{"compound": "GaMgNaO12S3", "space_group": "R3c", "method": "HSE06", "calculated band gap [eV]": 5.86}
{"compound": "Na2LiNb3O6", "space_group": "Cm", "method": "evGW@r2SCAN", "calculated band gap [eV]": 2.57}
{"compound": "Ag3NbO4", "space_group": "I-42m", "method": "HSE06", "calculated band gap [eV]": 1.97}
{"compound": "La2Y", "space_group": "I4/mmm", "method": "PBEsol", "calculated band gap [eV]": 0.00}
{"compound": "UO3", "space_group": "Pnma", "method": "G0W0 with spin-orbit coupling", "calculated band gap [eV]": 3.45, "measured": "UO3 (phase not stated): band gap 2.3 eV"}
{"compound": "AlBCr2", "space_group": "P63/mmc", "system": "-0.8% uniaxial strain along [11-20]", "method": "HSE06", "calculated band gap [eV]": 0.00}
{"compound": "wurtzite boron monophosphide", "method": "HSE06", "calculated band gap [eV]": 1.67, "measured": "BP (zinc blende, F-43m): band gap 2.0 eV"}
{"compound": "Cu3Mo2Ni3", "space_group": "P-6m2", "system": "+2.4% shear strain between [0001] and [11-20]", "method": "mBEEF", "calculated band gap [eV]": 0.00}
{"compound": "YGG (YGG)", "method": "B3LYP", "calculated band gap [eV]": 5.50, "measured": "optical gap 5.5 eV (295 K, absorption onset)"}
{"compound": "Ag2MgS4Sn", "space_group": "P-42m", "method": "HSE06", "calculated band gap [eV]": 1.59}
{"compound": "AsMg2P3Si2", "space_group": "C2", "method": "GW (G0W0@r2SCAN)", "calculated band gap [eV]": 2.28}
{"compound": "C16H19BrFeO3", "space_group": "P21", "method": "HSE06", "calculated band gap [eV]": 4.97}
{"compound": "FePt2", "space_group": "I41/amd", "system": "spins ferromagnetic", "method": "HSE06", "calculated band gap [eV]": 0.00}
{"compound": "CoF2O3W", "space_group": "Cmcm", "method": "HSE06", "calculated band gap [eV]": 3.96}
{"compound": "B6CdH12N4O10", "space_group": "Fdd2", "method": "HSE06", "calculated band gap [eV]": 6.14}
{"compound": "Sr2ZrSe4", "space_group": "Pbam", "method": "HSE06", "calculated band gap [eV]": 1.65}
{"compound": "silver gallium diselenide", "space_group": "Fdd2", "method": "HLE17", "calculated band gap [eV]": 1.13, "measured": "AgGaSe2 (I-42d): band gap 1.83 eV"}
{"compound": "C16H12N6O2", "space_group": "P21/c", "method": "r2SCAN+rVV10", "calculated band gap [eV]": 3.37}
{"compound": "Ag3AuTa4Zr4", "space_group": "I4mm", "method": "HSE06", "calculated band gap [eV]": 0.00}
{"compound": "La3FeWO6S3", "space_group": "P63/m", "method": "HSE06", "calculated band gap [eV]": 2.04}
{"compound": "N2OZr2", "space_group": "C2/m", "method": "HSE06", "calculated band gap [eV]": 2.79}
{"compound": "O4ScW", "space_group": "Cmmm", "system": "(010) surface plane, 6.9 Å film", "method": "HSE06", "calculated band gap [eV]": 0.00}
{"compound": "N2SiSr", "space_group": "I-42d", "method": "PBEsol", "calculated band gap [eV]": 3.36, "measured": "N2SiSr (P21/c): optical gap 4.2 eV (roughly, at an unstated temperature)"}
{"compound": "Hf3Ti2Se10", "space_group": "C2/m", "system": "sheet, 1 layer", "method": "r2SCAN+D3(BJ)", "calculated band gap [eV]": 0.26}